Computed values

cubic SrMoO₃ [Pm3̄m] | r2SCAN | magnetization M: 0.00 μ_B/atom
w-BN [P6₃mc], at 9 GPa | PBEsol | wavenumber of the lowest-lying optical phonon at the Brillouin zone centre (negative if imaginary): 469.7 cm-1 | isotropic average of the lattice thermal conductivity tensor at 300 K: 821.6 W/(m K) | lattice contribution to the thermal conductivity normal to the c axis at 300 K: 839.2 W/(m K) | κL,c(300 K): 786.6 W/(m K) | isotropic average of the lattice thermal conductivity tensor at 300 K in the absence of isotopic disorder: 1503 W/(m K); vs lab value: BN (hexagonal, P63/mmc) at ambient pressure: thermal conductivity = 390 W/(m K) (in the basal plane, 298 K, bulk), thermal conductivity = 1.7 W/(m K) (polycrystal, along c, 298 K, pyrolytic BN, textured); BN (zinc blende, F-43m) at ambient pressure: thermal conductivity = 7.4 W/(cm K) (300 K, highest experimentally achieved)
Sc₆BeZnN₂ [Fm3̄m] | r2SCAN | ρ: 3.70 g/cm3 | cohesive energy per atom: 4.89 eV per atom | N(EF): 0.28 per eV per atom
ordered ZnS₀.₅Se₀.₅ [P3m1], (0001) biaxial strain, ε = +1.6% | SevenNet-0 (machine-learned potential) | wavenumber of the lowest-lying optical phonon at the Brillouin zone centre (negative if imaginary): 67.73 cm-1
TaSi2N4 [P-6m2] | PBE | magnetization M: 0.00 μ_B/atom
Rb₂TlSn₃F₉ [Amm2] | PBEsol | cell volume per atom: 21.8 A^3/atom
Li₂TeCl₆ [P4₂/mnm] | r2SCAN+rVV10 | cell volume per atom: 22.8 A^3/atom
zinc-blende ZnSe [F-43m], at 3 GPa | PET-OMAD-S (machine-learned potential) | cell volume per atom: 21.4 A^3/atom; vs lab value: ZnSe (F-43m) at ambient pressure: volume = 22.55 Å³/atom (diffraction)